Ba3Y3MgSe8 (R-3m) by r²SCAN+rVV10 → atomic volume 29.9 Å³/atom
Li3Ca2PaS6 (C2/m) by DFT-r2SCAN → hydrostatic pressure coefficient of the energy gap -10.6 meV/GPa, calculated V(dE_g/dV) 0.42 eV, calculated hydrostatic deformation potential of the lowest direct gap (dE/d ln V) -0.04 eV, bulk modulus (K) 39.2 GPa
Y2CoIr2Rh (C2/m) by DFT-r2SCAN → E_form -0.67 eV atom⁻¹
EuRh3B2 (P6/mmm) by DFT-r2SCAN → ε″ (interband, 3 eV) 11, ε″ (interband, 5 eV) 7.6
HgZnSe2 (P3m1) by LC-ωPBE → calculated VBM–CBM gap 5.15 eV
bixbyite indium oxide, Zr incorporated on the In sublattice neighboring Si incorporated on the In sublattice by DFT-HSE06 → association energy (Fermi level at the host's own trapped hole's level, > 0 is attractive) -0.04 eV, association energy (E_F at midgap, > 0 is attractive) -0.04 eV, association energy (E_F at the CBM, > 0 is attractive) -0.04 eV, association energy (neutral defects, > 0 is attractive) -0.04 eV
Sr2(HF2)(PF6)F2 (P-1) by DFT-r2SCAN → E above hull 14 meV atom⁻¹, atomisation energy per atom 4.57 eV atom⁻¹, theoretical density 3.59 g/cm^3
gray As (R-3m) by DFT-r2SCAN (remark: it relaxed far from the starting structure) → calculated minimum vertical gap between the valence and conduction bands 1.29 eV [expt.: As (Cmce): band gap = 0.29 eV (quoted from a scanning tunnelling study)]